DFT results

We ran HSE06+BSE on As2O7Zn2 [C2/m] (external pressure of 15 GPa) and found that its refractive index at 589 nm with excitons is 1.896.

When GeHfMg2O6 [R3] (+3.6% uniaxial deformation along [0001], cell otherwise fixed) is calculated with HSE06+BSE, the refractive index at 589 nm with excitons is 2.011.

We ran HSE06+BSE on cubic SZn (applied [110]–[001] shear of +1.5%) and found that its refractive index at 589 nm with excitons is 2.605. In experiments on unstrained SZn (cubic, F-43m), the refractive index is 2.35 (at 633 nm, bulk).

We ran HSE06+BSE on baddeleyite-type HfO2 (applied [100]–[010] shear of +3%) and found that its refractive index at 589 nm with excitons is 2.219. Experimentally, HfO2 (monoclinic, P21/c) has a refractive index of 2.01 (film, at 550 nm, spectroscopic ellipsometry).

We ran G0W0+BSE on MgIn2ZnF6 [Fm-3m] and found that its refractive index at 589 nm with excitons is 1.972.

When La2LuO9Y3 [P3m1] (-1.6% equibiaxial strain in (10-10)) is calculated with HSE06+BSE, the refractive index at 589 nm with excitons is 2.151.

When H6Rb3Rh [Fm-3m] is calculated with HSE06+BSE, the refractive index at 589 nm with excitons is 1.999.

When ordered Ga0.4Al0.6N [Imm2] (external pressure of 10 GPa) is calculated with HSE06+BSE, the refractive index at 589 nm with excitons is 2.280.

We ran HSE06+BSE on Al4MgO8Zn [F-43m] (external pressure of 8 GPa) and found that its refractive index at 589 nm with excitons is 1.781.

We ran HSE06+BSE on CsRb3Pd2H8 [P-4] (at 4 GPa) and found that its refractive index at 589 nm with excitons is 2.066.

We ran HSE06+BSE on orthorhombic AgCNS [Pnnm] and found that its refractive index at 589 nm with excitons is 2.146.